Calculated properties

According to DFT-HSE06, Cs₃RhF₆ in R3̄ has a calculated direct gap Eg,dir of 4.738 eV.
At the BLYP level, CrF₃ in R3̄c (remark: in its own antiferromagnetic order) shows a net magnetization of 0.00 μB/atom.
According to DFT-r2SCAN, BaSr2Y6O12 in P-6 has an E above hull of 16 meV/atom, an E_coh per atom of 6.66 eV atom⁻¹ and a crystallographic density Dx of 5.47 g/cc.
According to r²SCAN+rVV10 shifted to the HSE06 gap, Pr₂GeI₂ in P3̄m1 has an ordinary index no at 589 nm (E ⊥ c) of 1.67 and a nc(589 nm) of 2.92.
In experiments on PbSe (Fm-3m), the formation enthalpy is -102.9 kJ/mol (298 K). According to RPBE, rock-salt PbSe has a ΔHf of -0.53 eV atom⁻¹.
At the r²SCAN+rVV10 level, RbAg₂BiCl₆ in R3 shows an in-plane electron effective mass m*ab of 0.96 mₑ and an effective electron mass in the c direction of 7.8 mₑ.
According to DFT-r2SCAN, Sr₂AgZn₃Ge₄ in P4̄m2 has a mean Bader atomic volume of strontium of 19.0 Å^3, a mean Bader atomic volume of silver of 21.3 Å^3, a mean Bader atomic volume of zinc of 16.9 Å^3 and a mean Bader atomic volume of germanium of 23.9 Å^3.
According to DFT-r2SCAN, TbRhO₃ in Pnma has a nearest-neighbour bond length d(Rh–O) of 2.04 angstrom and a nearest-neighbour bond length d(Tb–O) of 2.23 angstrom.
According to DFT-r2SCAN, MgPtBi in F4̄3m has an imaginary part of the interband dielectric function at 0.5 eV of 22, an imaginary part of the interband dielectric function at 0.75 eV of 7.9, an imaginary part of the interband dielectric function at 1 eV of 3.5, an imaginary part of the interband dielectric function at 1.25 eV of 3.5, an imaginary part of the interband dielectric function at 1.5 eV of 8.8 and an imaginary part of the interband dielectric function at 2 eV of 6.9.
According to MACE-MPA-0 (machine-learned potential), TaNb2W4Cu in R-3m has a ΔHf of 0.08 eV atom⁻¹.
In experiments on SnS2 (P-3m1), the thermal conductivity is 3.45 W/(m K) (nanostructure, 16 nm, in the basal plane, 295 K, microfabricated thermoelectric measurement platform). According to rev-vdW-DF2, 4H-SnS2 in P63mc (at 4 GPa) has a wavenumber of the lowest-lying optical phonon at the Brillouin zone centre (negative if imaginary) of 43.87 cm-1, a directionally averaged lattice thermal conductivity κL at 300 K of 10.82 W/mK, a κ_lat ⊥ c at 300 K of 14.01 W/mK, a κL,c(300 K) of 4.433 W/mK and an isotropic average of the lattice thermal conductivity tensor at 300 K in the absence of isotopic disorder of 11.18 W/mK.
When ZrO2 (phase not stated) is measured, the thermal conductivity is 0.0195 W/(cm K) (ceramic, 298 K). At the DFT-r2SCAN level, orthorhombic-I ZrO₂ in Pbca (300 K) shows a lattice contribution to the thermal conductivity of 8.8 W/mK, an isotopically pure lattice thermal conductivity of 8.9 W/mK, a κL at 100 nm grain size of 6.5 W/mK, a thermal diffusivity of the lattice of 3.3 mm²/s, a constant-volume heat capacity of 2.65 MJ/(m³ K) and a heat-capacity-weighted anharmonic linewidth (% of frequency) of 1.7.